crystal	space group	case	expt.	method	result
Ca2Mg3Ag2	C2/m	-	-	DFT-r2SCAN	bulk modulus 41 GPa
Bi4 Ir1	#166	-	-	r2SCAN+rVV10	reflectance (450 nm) 48 %; reflectance (550 nm) 50 %; reflectance (633 nm) 50 %; reflectance (650 nm) 49 %
Ir1 Ni2	#12	-	-	DFT-r2SCAN	mean Bader basin volume (Ni) 10.2 Å³; mean Bader basin volume (Ir) 15.6 Å³
C8 O4 Se2	#29	constrained to the C8O4S2 lattice	-	DFT (LDA)	mean electron effective mass 2.70 m_e
Ca8 Pd2 Rh1	#8	-	-	DFT-r2SCAN	field gradient Vzz (Rh) 2.77 ×10²¹ V/m²; field gradient's asymmetry (Rh) 1; field gradient Vzz (Pd) -7.30 ×10²¹ V/m²; field gradient's asymmetry (Pd) 0.37; quadrupole coupling size (Pd) 116 MHz; highest NQR line (Pd) 34.0 MHz
chalcopyrite magnesium silicon phosphide	-	uniaxially strained by +2% along [110]	unstrained MgSiP2 (I-42d): volume 20.65 Å³/atom (diffraction)	DFT-PBEsol	volume 21 Å³/atom
Pt3 S2 Se2 Te2	#156	N_S (site 2 of 2), 1 out of 8	-	rVV10	density of states within about 0.4 eV of the Fermi level 0.334 states/eV per atom
vanadyl arsenate (VO(AsO4))	#62	-	-	the RPA on two polymorphs	correction by the RPA to the energy above the start 0.0 meV per atom; energy above the start by the RPA 0.0 meV per atom